DFT results

Ti<sub>4</sub>TaW<sub>3</sub>Al<sub>2</sub> (P4mm, no. 99) | HISS | calculated VBM–CBM gap 0.00 eV
TiSn<sub>3</sub>S<sub>7</sub>Se (R3m, no. 160) | DFT (LDA) | calculated VBM–CBM gap 0.28 eV
TeSe2 (Cmmm) | r2SCAN+rVV10 | calculated VBM–CBM gap 0.00 eV
LuCuGa<sub>2</sub> (Cmcm, no. 63) | DFT (r2SCAN) | calculated VBM–CBM gap 0.00 eV
AgTi<sub>2</sub>As<sub>3</sub> (P-4m2, no. 115) | hybrid DFT (HSE06) | calculated VBM–CBM gap 0.00 eV
Ag3P11 (Cm) | HSEsol | calculated VBM–CBM gap 1.46 eV
HfTiNi (Cmcm, no. 63) | DFT (r2SCAN) | calculated VBM–CBM gap 0.00 eV
Sc<sub>2</sub>InYN<sub>4</sub> (P2/m, no. 10) | DD-r2SCANH | calculated VBM–CBM gap 1.95 eV
MgGeN<sub>2</sub> (I-42d, no. 122), (110) face, d<sub>slab</sub> = 5.0 Å | hybrid DFT (HSE06) | calculated VBM–CBM gap 2.68 eV; vs lab value: MgGeN2 (Pna21): band gap = 4.28 eV (film, optical transmittance)
Cu5PdCl12 (P-1) | hybrid DFT (HSE06) | calculated VBM–CBM gap 2.41 eV
Cs<sub>2</sub>GeO<sub>3</sub> (P2<sub>1</sub>/c, no. 14) | DFT (r2SCAN) | calculated VBM–CBM gap 3.81 eV
Cr<sub>2</sub>FeN (P6<sub>3</sub>/mmc, no. 194) | DFT (LDA) | calculated VBM–CBM gap 0.00 eV
Li2Ba2USe5 (C2/m) | hybrid DFT (HSE06) | calculated VBM–CBM gap 2.19 eV
SnGe<sub>2</sub>Si<sub>5</sub> (Pmm2, no. 25), -3.6% biaxial strain in (100), no Poisson relaxation | GFN1-xTB (tight binding) | calculated VBM–CBM gap 0.00 eV
MgZn2S3 (Cmc21) | HSE06+D3 | calculated VBM–CBM gap 3.97 eV
NaAg2InF6 (P21/c) | hybrid DFT (HSE06) | calculated VBM–CBM gap 3.62 eV
Na<sub>2</sub>PdSe<sub>2</sub> (Cmc2<sub>1</sub>, no. 36) | hybrid DFT (HSE06) | calculated VBM–CBM gap 1.55 eV
BaSbTe<sub>3</sub> (P2<sub>1</sub>2<sub>1</sub>2<sub>1</sub>, no. 19) | hybrid DFT (HSE06) | calculated VBM–CBM gap 0.66 eV
BaAl<sub>2</sub>Ge<sub>2</sub> (I4/mmm, no. 139), (101) face, d<sub>slab</sub> = 16.1 Å | hybrid DFT (HSE06) | calculated VBM–CBM gap 0.00 eV
Tl<sub>3</sub>BeF<sub>5</sub> (I4/mcm, no. 140) | hybrid DFT (HSE06) | calculated VBM–CBM gap 4.55 eV
SnSi<sub>7</sub> (Cm, no. 8), +1.6% biaxial strain in (001), no Poisson relaxation | TASK | calculated VBM–CBM gap 0.79 eV
La<sub>2</sub>FeN<sub>2</sub> (I4/mmm, no. 139) | hybrid DFT (HSE06) | calculated VBM–CBM gap 0.00 eV
MgBeTe2 (I-42d) | G0W0 with spin-orbit coupling | calculated VBM–CBM gap 3.27 eV
Ti<sub>3</sub>CTe<sub>3</sub> (P2<sub>1</sub>/m, no. 11) | hybrid DFT (HSE06) | calculated VBM–CBM gap 0.00 eV
K<sub>2</sub>VBr<sub>6</sub> (Fm-3m, no. 225) | DFT (r2SCAN) (remark: doubtful: the run may have ended in a false, metastable or unconverged electronic or spin state) | calculated VBM–CBM gap 0.00 eV
ScZrNO<sub>2</sub> (I2<sub>1</sub>2<sub>1</sub>2<sub>1</sub>, no. 24), at a pressure of 8 GPa | optB86b-vdW | calculated VBM–CBM gap 2.14 eV
ScZr<sub>9</sub>O<sub>20</sub> (P1, no. 1) | hybrid DFT (HSE06) | calculated VBM–CBM gap 0.11 eV
fergusonite LuNbO4 (C2/c), (010) surface, 10.8 Å film | DFT-PBEsol | calculated VBM–CBM gap 3.35 eV
RbLiHfSe<sub>3</sub> (P2<sub>1</sub>/m, no. 11) | r2SCAN+rVV10 | calculated VBM–CBM gap 1.46 eV
TaPdPt<sub>2</sub> (I4/mmm, no. 139) | DFT (r2SCAN) | calculated VBM–CBM gap 0.00 eV
Sc2PbZrO6 (R3) | QSGW | calculated VBM–CBM gap 5.33 eV
CeNpO<sub>2</sub>Te (I4mm, no. 107) | DFT (r2SCAN) | calculated VBM–CBM gap 0.63 eV